First-principles data

At the r²SCAN level, B1 ZrN (+3% uniaxial deformation along [111], cell otherwise fixed) shows a basal-plane resistivity due to electron-phonon scattering at room temperature of 17.19 μΩ·cm, a c-axis ρ$_{e}$-ph at room temperature of 17.47 μΩ·cm, an electron-phonon mass enhancement parameter λ of 0.910 and an electron mean free path at room temperature of 4.213 nm. Measurements on unstrained ZrN (Fm-3m) find an electron–phonon coupling constant of 0.6266 (by McMillan's formula). Measurements on unstrained ZrN (NaCl type, Fm-3m) find a resistivity of 13.6 μΩ cm (298 K). Measurements on unstrained ZrN (fcc, Fm-3m) find a resistivity of 21 μΩ cm.
At the r²SCAN level, BaAuGe (P$\bar{6}$m2) (remark: doubtful: two programs disagree under PBEsol) shows a basal-plane resistivity due to electron-phonon scattering at room temperature of 52.17 μΩ·cm, a c-axis ρ$_{e}$-ph at room temperature of 441.2 μΩ·cm and an electron-phonon mass enhancement parameter λ of 1.044.
According to r²SCAN, Ti$_{3}$InAl$_{2}$ (P4/mmm) has a basal-plane resistivity due to electron-phonon scattering at room temperature of 12.64 μΩ·cm, a c-axis ρ$_{e}$-ph at room temperature of 58.39 μΩ·cm, an electron-phonon mass enhancement parameter λ of 0.268 and an electron mean free path at room temperature of 7.105 nm.
At the PBEsol level, Ni$_{2}$Ga$_{2}$Al (P$\bar{3}$m1) shows a basal-plane resistivity due to electron-phonon scattering at room temperature of 5.892 μΩ·cm, a c-axis ρ$_{e}$-ph at room temperature of 7.045 μΩ·cm, an electron-phonon mass enhancement parameter λ of 0.168 and an electron mean free path at room temperature of 22.15 nm.
According to PBEsol, RuIrGa$_{2}$ (P4/mmm) has a basal-plane resistivity due to electron-phonon scattering at room temperature of 5.455 μΩ·cm, a c-axis ρ$_{e}$-ph at room temperature of 6.583 μΩ·cm, an electron-phonon mass enhancement parameter λ of 0.233 and an electron mean free path at room temperature of 19.77 nm.
At the r²SCAN level, NiCu$_{2}$Al$_{4}$ (I4/mmm) shows a basal-plane resistivity due to electron-phonon scattering at room temperature of 6.314 μΩ·cm, a c-axis ρ$_{e}$-ph at room temperature of 5.835 μΩ·cm, an electron-phonon mass enhancement parameter λ of 0.239 and an electron mean free path at room temperature of 21.27 nm.
At the r²SCAN level, LaTiAs$_{2}$ (R$\bar{3}$m) shows a basal-plane resistivity due to electron-phonon scattering at room temperature of 38.78 μΩ·cm, a c-axis ρ$_{e}$-ph at room temperature of 31.88 μΩ·cm, an electron-phonon mass enhancement parameter λ of 0.344 and an electron mean free path at room temperature of 4.768 nm.
At the r²SCAN level, CuInSn (R$\bar{3}$m) shows a basal-plane resistivity due to electron-phonon scattering at room temperature of 8.618 μΩ·cm, a c-axis ρ$_{e}$-ph at room temperature of 8.094 μΩ·cm, an electron-phonon mass enhancement parameter λ of 0.401 and an electron mean free path at room temperature of 13.79 nm.
According to r²SCAN, Ca$_{3}$ZnAl$_{3}$Ga$_{2}$ (P$\bar{6}$2m) has a basal-plane resistivity due to electron-phonon scattering at room temperature of 51.58 μΩ·cm, a c-axis ρ$_{e}$-ph at room temperature of 25.82 μΩ·cm, an electron-phonon mass enhancement parameter λ of 0.362 and an electron mean free path at room temperature of 6.823 nm.
At the r²SCAN level, HfPd$_{2}$Si (P6$_{3}$/mmc) (in the HfPd$_{2}$Al lattice) shows a basal-plane resistivity due to electron-phonon scattering at room temperature of 33.95 μΩ·cm, a c-axis ρ$_{e}$-ph at room temperature of 132.3 μΩ·cm, an electron-phonon mass enhancement parameter λ of 0.772 and an electron mean free path at room temperature of 4.431 nm.
At the r²SCAN level, Sc$_{3}$VRu$_{4}$ (P4/mmm) shows a basal-plane resistivity due to electron-phonon scattering at room temperature of 5.843 μΩ·cm, a c-axis ρ$_{e}$-ph at room temperature of 11.11 μΩ·cm, an electron-phonon mass enhancement parameter λ of 0.192 and an electron mean free path at room temperature of 18.69 nm.
According to PBEsol, CaCuGeSi2 (I4mm) (on the lattice of CaPtGeSi2) has a basal-plane resistivity due to electron-phonon scattering at room temperature of 14.39 μΩ·cm, a c-axis ρ$_{e}$-ph at room temperature of 67.52 μΩ·cm, an electron-phonon mass enhancement parameter λ of 0.482 and an electron mean free path at room temperature of 9.740 nm.